Calculated properties

According to r2SCAN+rVV10, monoclinic Br10 Rb1 Tc3 in No. 12 has a volume of 28.8 Å³ per atom.
According to PET-MAD-S 1.6 (machine-learned potential), rhombohedral As2 Be1 Cs2 K2 in No. 166 has a bulk modulus of 16 GPa.
According to DFT-r2SCAN, ZrTiSi2 in Pmc21 has an energy of formation of -0.84 eV per atom.
At the DFT-r2SCAN level, orthorhombic Al4 Co2 Cu1 Mn1 in No. 65 shows a shear modulus of 85 GPa and a Young's modulus of 208 GPa.
At the r2SCAN with HSE06 band edges level, an Al_Ge center in tetragonal Ge1 O5 Sr3 in No. 130 (remark: further charges may be stable) shows a zero phonon line (electron capture at charge 0) of 3.54 eV, a relaxation energy (electron capture at charge 0) of 1.09 eV, a mean phonon energy (electron capture at charge 0) of 38 meV, a lower bound on the Huang Rhys factor (electron capture at charge 0) of 29.0, a classical barrier to nonradiative capture (electron capture at charge 0) of 1.38 eV and an emission peak if radiative (electron capture at charge 0) of 2.45 eV.
According to DFT-r2SCAN, hexagonal Cs1 S4 Tl1 Y2 in No. 187 has a calculated band gap of 2.24 eV.
At the DFT-r2SCAN level, Al7BN8 in Cm shows an elastic constant (C44) of 140 GPa, an elastic constant (C55) of 129 GPa, an elastic constant (C66) of 128 GPa, an elastic constant (C15) of 1.9 GPa, an elastic constant (C25) of 9.6 GPa and an elastic constant (C35) of -5.5 GPa.
At the r2SCAN+rVV10 level, a statistically disordered mixed crystal of Te0.933O0.067 in No. 152 (remark: The cell didn't keep the structure that is given, since its atoms moved up to 0.9 Å from their sites, so its values are those of a distorted form) shows a mean lengths of the given structures bonds (Te–Te) of 2.85 Å and a mean lengths of the given structures bonds (Te–O) of 2.04 Å.
At the DFT-r2SCAN level, rhombohedral barium hexafluoroiridate(IV) in No. 148 shows an effective density of valence states at 300 K of 2e+21 per cm³, a distance to the next valence band of its spin of 0.00 eV and a distance to the valence top of the other spin of 0.26 eV.
At the DFT-r2SCAN level, monoclinic Ge2 Pd1 Sr2 in No. 12 shows a nearest neighbours (Ge–Ge) of 2.42 Å, a nearest neighbours (Pd–Ge) of 2.56 Å and a nearest neighbours (Sr–Ge) of 3.18 Å.
At the DFT-r2SCAN level, monoclinic In1 N6 Y5 in No. 10 shows a mean electron mass of 0.29 electron masses.
According to DFT-r2SCAN, tetragonal Rb1 S4 Y1 in No. 125 (calculated at 600 K) has a median speed (heat carriers along the best direction) of 1.9 km/s and a median lifetime (heat carriers along the best direction) of 2.3 ps.
According to vdW-DF2, cubic Fe2 Mn1 Si1 in No. 225 has a spin moment of Fe of 0.65 μB and a spin moment of Mn of 2.47 μB. Experimentally, it has an ordered moment of 2.3 μB (L2_1 full Heusler, for Mn, neutron diffraction).
At the r2SCAN+rVV10 level, CsSn2Br5 in I4/mcm shows a gap slope with pressure of -92.0 meV/GPa, a calculated gap slope with log volume of 1.28 eV, a calculated least direct gap slope with log volume of 0.60 eV and a hydrostatic bulk modulus of 13.9 GPa.
According to DFT-r2SCAN, tetragonal Ca1 Ga1 In1 Pd2 in No. 129 has an elastic constant (C11) of 101 GPa, an elastic constant (C12) of 67.3 GPa, an elastic constant (C13) of 87.0 GPa, an elastic constant (C33) of 115 GPa, an elastic constant (C44) of 21.3 GPa and an elastic constant (C66) of 16.0 GPa.
According to DFT-r2SCAN, tetragonal Ni3 Sn4 Y2 Zn1 in No. 115 has a unscreened plasma energy of free electrons of 4.65 eV, a least unscreened plasma energy over polarisations of 4.05 eV, a lowest plasmon of 14.36 eV, a sunlight absorbed by an opaque piece of 46 %, a daylight through a 10 nm film of 29 % and a width of hyperbolic range of 0.00 eV.
At the r2SCAN+rVV10 level, CaAg2SnBr6 in R-3 shows an electrons per atom (filled shells, Ag 4d) of 9.9, a band centre from the valence band top (filled shells, Ag 4d) of -2.32 eV, an electrons per atom (filled shells, Sn 5s) of 2.0, a band centre from the valence band top (filled shells, Sn 5s) of -5.07 eV, an electrons per atom (filled shells, Sn 5p) of 1.4 and an electrons per atom (filled shells, Br 4p) of 5.5.
At the DFT-HSE06 level, the orthorhombic ordered Ga0.2Al0.8P(010) surface in No. 44 (AlP-terminated, with AlP, AlP and AlP beneath, from the bulk band edges) shows a surface ionization energy of 6.07 eV.
According to vdW-DF2, monoclinic Cd1 Ge2 Na2 Se6 in No. 9 has a volume of 30.4 Å³ per atom. In the lab, it shows a volume of 27.11 Å³/atom (296 K, diffraction).
According to r2SCAN shifted to the HSE06 gap, monoclinic K1 Na1 O4 Ru1 in No. 11 has a refractive index at 589 nm (nearly perpendicular to the ac plane) of 1.90, a refractive index at 589 nm (at 6° from c) of 1.92 and a refractive index at 589 nm (nearly perpendicular to the bc plane) of 2.01.
According to DFT-HSE06, interstitial H in Ga3AlO6 in R-3 has a transition level above valence band (+1/-1) of 4.98 eV and a transition level below conduction band (+1/-1) of 0.31 eV.
At the DD-r2SCANH level, monoclinic Ba1 Mg3 N4 Sn1 in No. 8 shows a calculated smallest direct gap of 2.812 eV.
According to r2SCAN+rVV10, orthorhombic Ba2 Fe1 S5 Sb1 in No. 62 has a largest spin moment within a sphere of 3.46 μB and a best other order less best altermagnet of -7.6 meV per magnetic atom.
According to DFT-r2SCAN, cubic F4 Na2 Zn1 in No. 227 has an energy of formation of -2.79 eV per atom.